DFT results

Calculations on InCaF3 (R3m) with r²SCAN yield a number of electrons in occupied 5s states per In atom of 1.7, an In 5s-band center vs. VBM (occupied states) of -1.49 eV, a number of electrons in occupied 5p states per In atom of 0.6, an In 5p-band center vs. VBM (occupied states) of -2.93 eV, a number of electrons in occupied 2p states per F atom of 5.7 and a F 2p-band center vs. VBM (occupied states) of -4.03 eV.
With rev-vdW-DF2, we obtain for GaCuBa2 (R3m) an energy cost of exfoliation per unit area (ΔE_exf) of 24.8 meV/Å².
With r²SCAN, we obtain for YCN2F (P2_1/m) (at 300 K) a cubic anharmonic force as a percentage of the harmonic force at classical thermal displacements of 14, a percentage of the inverse lifetime of heat-carrying phonons due to four-phonon collisions of 7 and a percentage of lattice thermal conductivity from wave-like tunnelling of 5.
Calculations on CrRh2Sb (I4/mmm) with r²SCAN yield a plasma frequency of 2.43 eV, an rms Fermi velocity ⟨v_F²⟩^(1/2) of 2.41 ×10⁵ m/s, a product of resistivity and mean free path of 25.0 ×10⁻¹⁶ Ω m², an ω_p,min of 2.41 eV, a maximum plasma frequency of 2.45 eV and a resistivity–mean free path product along the best axis of 24.2 ×10⁻¹⁶ Ω m².
Calculations on L12 SnNi3 with SCAN+rVV10 yield a volume of 12.3 Å³ per atom. Experiment gives it a volume of 13.03 Å³/atom (diffraction).
Calculations on Ta3NbMo2C2N4 (Amm2) with r²SCAN yield a modulus of elasticity in shear of 244 GPa and an E of 596 GPa.
With r²SCAN, we obtain for CoTiSr4O8 (Cmmm) (at 12 GPa) (remark: doubtful: the run may have ended in a false, metastable or unconverged electronic or spin state) a length of lattice vector a of 5.254 Å, a b of 12.30 Å, a cell parameter along the c axis of 5.253 Å, a distance from cobalt to the closest atom in its first coordination shell of 1.817 Å and a maximum distance from Co to its first-shell neighbors of 1.928 Å.
Calculations on K2SO3 (P-3m1) with r²SCAN yield a frequency of the most intense IR-active phonon of 950 cm⁻¹, an integrated IR intensity (strongest peak) of 1450 km/mol, a total intensity of the IR-active modes of 2169 km/mol and a maximum polar LO phonon wavenumber of 1024 cm⁻¹.
Calculations on Ga2ZnAu8 (P-1) with r²SCAN yield a minimum gold–gallium bond distance d_min of 2.57 Å and a minimum gold–zinc bond distance d_min of 2.74 Å.
Calculations on the (100) face of Ga3ZnCa (I4mm) (4.1 Å film) with HSEsol (remark: doubtful: it includes the strain energy of another functional's geometry) yield a surface energy of 0.97 J m-2.
Calculations on alpha-V2Mn2O7 with HSE yield a calculated minimum direct band gap of 2.23 eV. When V2Mn2O7 (phase not stated) is measured, the smallest direct gap is 1.75 eV (film, optical, Tauc plot).
With GGA-PBEsol, we obtain for WTl2Br6 (Fm-3m) a formation energy of -0.72 eV/atom.
With r²SCAN, we obtain for RbFeOsP2 (I-4m2) a resistivity–mean free path product along the worst axis of 365 ×10⁻¹⁶ Ω m².
Calculations on rutile GeO2 with Boltzmann equation in r²SCAN yield a wave-like tunneling fraction of the lattice thermal conductivity at 300 K from the Boltzmann transport equation with r2SCAN of 1.00 %, an anisotropy factor κ_lat(max)/κ_lat(min) at T = 300 K from the BTE with the r2SCAN meta-GGA of 1.60, a smallest principal value of the lattice thermal conductivity tensor at 300 K from the Boltzmann transport equation with r²SCAN of 39.01 W/(m K), an average phonon linewidth-to-frequency ratio at 300 K from the Boltzmann transport equation with r2SCAN of 0.90 % and an average lattice thermal conductivity at 300 K (r2SCAN) of 46.76 W/(m K). In experiments on GeO2 (P42/mnm), the thermal conductivity is 52.9 W/(m K) (film, 1100 nm, along c, 300 K, time-domain thermoreflectance).
With r²SCAN shifted to the HSE06 gap, we obtain for OsRuTe4 (P2/m) a static refractive index n(0) of 3.93, a clamped-ion dielectric permittivity ε(∞) of 15.4, a 589 nm refractive index of 4.87, a birefringence Δn at long wavelengths of 0.364, a birefringence at a wavelength of 589 nm of 0.940 and an energy at which direct absorption first reaches 1 per micrometre of 1.74 eV.
Calculations on Sc4IrAu3 (P4/mmm) with r²SCAN yield an average QTAIM atomic volume of Sc of 10.6 Å^3, an average QTAIM atomic volume of Ir of 26.1 Å^3 and an average QTAIM atomic volume of Au of 26.9 Å^3.